1. Be2MgS3 in Cc: DFT (r2SCAN) energy separation ΔE to the next valence band 0.02 eV
2. Ag3SrAs2 in C2/m, V_Sr[0] defect, Sr-rich chemical potentials: DFT (r2SCAN) ΔEf 3.6 eV
3. triclinic WCuO4 in P-1, Se_W defect, 1 of 4 replaced: DFT (r2SCAN) (remark: not the ground state) calculated largest Eg near the Fermi energy 0.717 eV, calculated E_gap (HOMO-LUMO) 0.717 eV [expt.: WCuO4 (P-1): optical gap = 2.3 eV (from a fit that assumes an indirect gap, at room temperature, by optical absorption, on a single crystal)]
4. CsKCl2O8 in R-3m: DFT (r2SCAN) K quadrupolar coupling constant CQ (absolute value) 2.40 MHz, highest-frequency K NQR line 1.20 MHz, principal EFG component Vzz at the Cl site -0.077 ×10²¹ V/m², electric field gradient asymmetry η at the chlorine nucleus 0.00, Cl quadrupolar coupling constant CQ (absolute value) 0.152 MHz, highest-frequency Cl NQR line 0.076 MHz
5. chalcopyrite CuGaSe2 in I-42d: DFT (r2SCAN) mean linear thermal expansivity at 100 K 5.6 10⁻⁶/K, mean linear thermal expansivity at 200 K 8.9 10⁻⁶/K, mean linear thermal expansivity at room temperature 9.8 10⁻⁶/K, mean linear thermal expansivity at 400 K 10.1 10⁻⁶/K, mean linear thermal expansivity at 500 K 10.2 10⁻⁶/K, mean linear thermal expansivity at 700 K 10.4 10⁻⁶/K [expt.: linear thermal expansion coefficient = 5 10⁻⁶/K (chalcopyrite, along c)]
6. NdNiIn4 in Cmcm: DFT (r2SCAN) electron occupation of the 5p subshell per indium atom 2.1, mean energy of the filled indium 5p states measured from the Fermi level -3.28 eV
7. Al2CO in I-42d: DFT (r2SCAN) frequency of the most intense IR-active phonon 476 1/cm, intensity of the strongest IR band 1211 km/mol, IR intensity summed over all modes 4301 km/mol, highest infrared-active longitudinal optical mode frequency 944 1/cm
8. SnPb4Se3Te2 in R3m: hybrid DFT (HSE06) mean atomic volume 31 Å^3/atom
9. SrSiN2 in P21/c, for T = 300 K: DFT (r2SCAN) phonon thermal conductivity 4.2 W m-1 K-1, phonon thermal conductivity of the isotopically pure crystal 4.3 W m-1 K-1, lattice thermal conductivity κL for 100 nm grains 3.5 W m-1 K-1, lattice contribution to the thermal diffusivity 2.1 mm²/s, heat capacity at constant volume (Cv) 2.06 MJ/(m³ K), anharmonic phonon linewidth as a percentage of phonon frequency (weighted by heat capacity) 1.9
10. Na4GaI5 in C2/m, (110) surface, 8.6 Å film: hybrid DFT (HSE06) calculated band gap Eg 3.8 eV
11. Al4SiC4 in P63mc, Mg_Al defect, growth environment in which the defect forms most readily, lattice site 2b (1/3, 2/3, 0.3): r2SCAN with HSE06 band edges (remark: further charges may be stable) E_form (EF at midgap) 0.20 eV
12. Pb4SeCl6 in Cm: r2SCAN shifted to the HSE06 gap with spin–orbit coupling calculated absorption onset energy minus bandgap 0.13 eV, threshold energy for direct absorption of 10 per micrometer 3.07 eV, 589 nm absorption coefficient due to k-conserving transitions 0.00 per μm, ideal solar cell efficiency for a 0.5 μm thick absorber with direct absorption only 12.0 %